{"compound": "calcium magnesium tungsten nitride CaMg₂WN₄", "space_group": "No. 31", "method": "r2SCAN", "D_calc [g/cm³]": 4.86, "decomposition energy (negative if stable) [meV atom⁻¹]": 1, "cohesive energy E_c [eV atom⁻¹]": 5.22}
{"compound": "Sc-Ti-Ag compound ScTiAg", "space_group": "No. 63", "method": "r2SCAN", "principal EFG component V_zz at the Sc site [×10²¹ V/m²]": -2.28, "asymmetry parameter η of the Sc EFG tensor": 0.47, "magnitude of C_Q(Sc) [MHz]": 12.1, "highest ν_NQR(Sc) [MHz]": 2.54, "principal EFG component V_zz at the Ti site [×10²¹ V/m²]": -2.95, "asymmetry parameter η of the Ti EFG tensor": 0.20}
{"compound": "bismuth magnesium vanadium oxide BiMgVO₅", "space_group": "No. 14", "system": "(101̄)-oriented surface, terminated by a half-occupied layer of O, with a half-occupied layer of O, O, BiMg, O, V, 2 O, V, O, BiMg, O, 2 O, 2 O and O beneath", "method": "r2SCAN", "energy of filled surface states above the top of the valence band [eV]": 0.14, "bulk CBM minus lowest unoccupied surface-state energy [eV]": 0.11, "azimuthally averaged tensile surface stress [N/m]": 0.6}
{"compound": "Co-In-Ga compound Co₂InGa", "space_group": "No. 123", "method": "r2SCAN", "Im ε_inter at ħω = 0.5 eV": 47, "Im ε_inter at ħω = 0.75 eV": 37, "Im ε_inter at ħω = 1 eV": 36, "Im ε_inter at ħω = 1.25 eV": 25, "Im ε_inter at ħω = 1.5 eV": 20, "Im ε_inter at ħω = 2 eV": 16}
{"compound": "lithium iron ruthenium oxide Li₄FeRuO₆", "space_group": "No. 5", "method": "r2SCAN+U", "Bader volume averaged over Li sites [Å³]": 2.9, "Bader volume averaged over Fe sites [Å³]": 7.3, "Bader volume averaged over Ru sites [Å³]": 9.6, "Bader volume averaged over O sites [Å³]": 13.1}
{"compound": "lanarkite (dilead oxide sulfate)", "system": "p-type carriers", "method": "HSE06 with spin–orbit coupling", "peak thermoelectric power factor per relaxation time at room temperature [×10¹⁰ W/(m K² s)]": 13, "peak thermoelectric power factor per relaxation time at 600 K [×10¹⁰ W/(m K² s)]": 25, "peak thermoelectric power factor per relaxation time at 900 K [×10¹⁰ W/(m K² s)]": 33}
{"compound": "BiLaOSe₂", "space_group": "No. 129", "method": "HSE06", "calculated energy gap [eV]": 1.06}
{"compound": "phoenicochroite (dilead chromate oxide)", "method": "r2SCAN0", "calculated energy gap [eV]": 3.78, "experimental value": "Pb2CrO5 (C2/m): band gap 2.4 eV (film, spectral photoconductivity)"}
{"compound": "Ba2P2TeO9", "space_group": "P-1", "method": "r2SCAN", "convex hull distance ΔE_hull [meV atom⁻¹]": 0.0, "cohesive energy E_c [eV atom⁻¹]": 5.37, "D_calc [g/cm³]": 4.69, "E_form (SOC) [eV atom⁻¹]": -2.603}
{"compound": "orthorhombic perovskite CoCaO₃", "space_group": "No. 62", "method": "r2SCAN+U", "maximum integrated spin magnetization within an atomic sphere [μ_B]": 2.27, "stabilization energy of the best altermagnetic state over the best competing magnetic state [meV per magnetic atom]": -32}
{"compound": "RbAgYF5", "space_group": "C2/c", "method": "r2SCAN", "mean net atomic charge of Rb from Bader analysis [e]": 0.91, "mean net atomic charge of Ag from Bader analysis [e]": 0.76, "mean net atomic charge of Y from Bader analysis [e]": 2.38, "mean net atomic charge of F from Bader analysis [e]": -0.81}
{"compound": "Mg-Ni-Bi compound Mg₁₄NiBi", "space_group": "No. 187", "method": "r2SCAN", "Ni 3d partial density of states at the Fermi level per eV per Ni atom": 0.56, "Bi 6s partial density of states at the Fermi level per eV per Bi atom": 0.017, "Bi 6p partial density of states at the Fermi level per eV per Bi atom": 0.42}
{"compound": "ilmenite-type lithium metatantalate", "method": "HSE06+BSE", "binding energy E_bind of the lowest momentum-direct exciton [eV]": 1.275, "lowest optically allowed excitonic transition energy [eV]": 4.807, "refractive index n at 589 nm with electron-hole interaction": 2.092, "experimental value": "LiTaO3 (R3c): refractive index 2.14 (single crystal)"}
{"compound": "Sc-Ru-Cu-Sn compound ScRuCuSn", "space_group": "No. 216", "system": "cell parameters taken from ScCoCuSn", "method": "r2SCAN", "density of states within about 0.2 eV of the Fermi energy [states/eV per atom]": 0.610, "average v_F [10⁵ m/s]": 4.628, "G_VRH [GPa]": 51.28, "polycrystalline Young's modulus (Hill) [GPa]": 141.3, "elastic modulus C11 [GPa]": 223.6, "elastic modulus C12 [GPa]": 177.6}
{"compound": "MgHgS2", "space_group": "R-3m", "system": "(11-20) surface, 7.9 Å film", "method": "r2SCAN", "VBM depth below vacuum [eV]": 6.31}
{"compound": "NH4SCN", "space_group": "P21/c", "method": "r2SCAN+rVV10", "conduction-band effective mass [m_0]": 1.20}
{"compound": "Sr-Ag-Ga compound SrAg₃Ga₉", "space_group": "No. 12", "method": "r2SCAN", "electron occupation of the 4d subshell per silver atom": 9.7, "DOS-weighted average of E − E_F over occupied Ag 4d states [eV]": -5.63, "electron occupation of the 4s subshell per gallium atom": 1.3, "DOS-weighted average of E − E_F over occupied Ga 4s states [eV]": -5.86, "electron occupation of the 4p subshell per gallium atom": 2.1, "DOS-weighted average of E − E_F over occupied Ga 4p states [eV]": -3.89}
{"compound": "α-elemental tantalum", "method": "r2SCAN", "density of states within about 0.4 eV of the Fermi energy [states/eV per atom]": 1.291}
{"compound": "lithium tetrafluoroantimonate(III) (LiSbF₄)", "space_group": "No. 198", "system": "(210)-oriented surface, terminated by F (out of SbF₂), with Sb, F, SbF (out of SbF₂) and Li beneath", "method": "r2SCAN", "energy of filled surface states above the top of the valence band [eV]": 0.51, "bulk CBM minus lowest unoccupied surface-state energy [eV]": 0.36, "azimuthally averaged tensile surface stress [N/m]": 0.4}
{"compound": "Cu₁₅O₂₀As₂", "space_group": "No. 1", "method": "r2SCAN", "G [GPa]": 28, "Young's modulus (Y) [GPa]": 78}
{"compound": "Al₂Ti₅C₃ MAX phase", "method": "r2SCAN", "E_form [eV atom⁻¹]": -0.85}
{"compound": "melilite-type distrontium zinc disilicate", "method": "r2SCAN", "rms vibrational amplitude of strontium along a single axis at T = 0 K [angstrom]": 0.041, "rms vibrational amplitude of zinc along a single axis at T = 0 K [angstrom]": 0.042, "rms vibrational amplitude of silicon along a single axis at T = 0 K [angstrom]": 0.042, "rms vibrational amplitude of oxygen along a single axis at T = 0 K [angstrom]": 0.059}
{"compound": "amorphous Si90Zr10 oxynitride with 76% N", "method": "r2SCAN+rVV10", "remark": "a learned potential made the glass", "Cahill-Watson-Pohl minimum thermal conductivity at room temperature [W/m-K]": 1.5, "high-temperature minimum thermal conductivity (Cahill model) [W/m-K]": 2.0, "longitudinal sound velocity [km s⁻¹]": 8.68, "shear wave speed [km s⁻¹]": 4.96}
{"compound": "sodium barium chromium hydride NaBaCrH₆", "space_group": "No. 216", "method": "r2SCAN", "principal EFG component V_zz at the H site [×10²¹ V/m²]": 0.60, "asymmetry parameter η of the H EFG tensor": 0.36, "magnitude of C_Q(H) [MHz]": 0.041, "highest ν_NQR(H) [MHz]": 0.035}
{"compound": "Zr2Al5Si", "space_group": "Pbam", "method": "r2SCAN", "ω_p [eV]": 5.25, "Fermi velocity v_F (rms) [×10⁵ m/s]": 5.85, "interconnect figure of merit ρλ [×10⁻¹⁶ Ω m²]": 11.5, "minimum unscreened plasma frequency [eV]": 5.04, "maximum plasma frequency [eV]": 5.40, "electrical resistivity times electron mean free path (ρ·λ) for transport along the best axis [×10⁻¹⁶ Ω m²]": 11.3}
{"compound": "theta-Ga₂Cu", "method": "r2SCAN", "Im ε_inter at ħω = 0.5 eV": 16, "Im ε_inter at ħω = 0.75 eV": 21, "Im ε_inter at ħω = 1 eV": 24, "Im ε_inter at ħω = 1.25 eV": 21, "Im ε_inter at ħω = 1.5 eV": 29, "Im ε_inter at ħω = 2 eV": 33}
{"compound": "Ag₂SrSiSeS₃", "space_group": "No. 1", "method": "r2SCAN with spin–orbit coupling", "magnitude of the valence-band spin splitting [meV]": 0.00, "CB spin splitting [meV]": 0.00, "conduction-band spin-splitting coefficient α [eV Å]": 0.05}
{"compound": "amorphous Ti₃₃.₃₃O₆₆.₆₇", "system": "substitutional ruthenium on the titanium site (Ru_Ti)", "method": "HSE06", "remark": "this method missed its lab check; a learned potential made the glass", "trap level σ over sites (vertical transition +1 → +2, energies from E_v) [eV]": 0.32, "trap level σ over sites (vertical transition +1 → 0, energies from E_v) [eV]": 0.27, "trap level σ over sites (vertical transition 0 → +1, energies from E_v) [eV]": 0.20, "trap level σ over sites (vertical transition 0 → -1, energies from E_v) [eV]": 0.23, "trap level σ over sites (vertical transition -1 → 0, energies from E_v) [eV]": 0.08}
{"compound": "Ni-Ir-Pd compound Ni₂IrPd", "space_group": "No. 47", "method": "r2SCAN", "electron occupation of the 3d subshell per nickel atom": 8.7, "DOS-weighted average of E − E_F over occupied Ni 3d states [eV]": -2.10, "electron occupation of the 5d subshell per iridium atom": 8.0, "DOS-weighted average of E − E_F over occupied Ir 5d states [eV]": -3.54, "electron occupation of the 4d subshell per palladium atom": 9.3, "DOS-weighted average of E − E_F over occupied Pd 4d states [eV]": -3.32}
{"compound": "rubidium sodium iron bromide RbNaFe₂Br₈", "space_group": "No. 12", "method": "HSE06", "calculated energy gap [eV]": 2.99}
{"compound": "Mo-Pd-Pt compound MoPd₅Pt₂", "space_group": "No. 55", "method": "r2SCAN", "free-carrier plasma energy without interband screening [eV]": 3.49, "minimum unscreened ħω_p over polarizations [eV]": 2.87, "plasmonic quality factor −ε_1/ε_2 at 633 nm": 0.60, "solar absorptance of an opaque sample [%]": 26, "T_vis of a 10 nm film [%]": 11, "hyperbolic spectral bandwidth Δ(ħω) [eV]": 0.00}
{"compound": "YMg14Mn", "space_group": "Amm2", "method": "r2SCAN", "net spin moment [Bohr magnetons per atom]": 0.26}